| formula | space group | theory | remark | predicted energy of the 5d–4f luminescence of Ce³⁺ [eV] |
|---|---|---|---|---|
| ZrY$_{2}$O$_{5}$ | #15 | an estimate of Ce³⁺'s light (PBEsol ΔSCF and a learned potential's force constants, scaled to measurement) | in a strongly distorted host | 2.76 |